When Zr8C4O (P-4m2, tetragonal) is calculated with r2SCAN, the volume at 300 K is 15.97 Å³/atom, the density at 300 K is 6.35 g/cm³, the static bulk modulus is 165 GPa, the bulk modulus at 0 K is 162 GPa, the bulk modulus at 300 K is 161 GPa and the heat capacity at constant pressure at 300 K is 274 J/(mol K). We ran r2SCAN+rVV10 on wurtzite CdTe and found that its volume at 300 K is 34.82 Å³/atom, its density at 300 K is 5.72 g/cm³, its static bulk modulus is 42 GPa, its bulk modulus at 0 K is 42 GPa, its bulk modulus at 300 K is 42 GPa and its heat capacity at constant pressure at 300 K is 48.8 J/(mol K). Experiment gives it a density of 5.9 g/cm³ (wurtzite, 300 K). Experiment gives CdTe (4-coordinated) a bulk modulus of 42 GPa. Experiment gives CdTe (F-43m) a volume of 34.01 Å³/atom (diffraction) and a heat capacity of 50.4 J/(mol K) (300 K).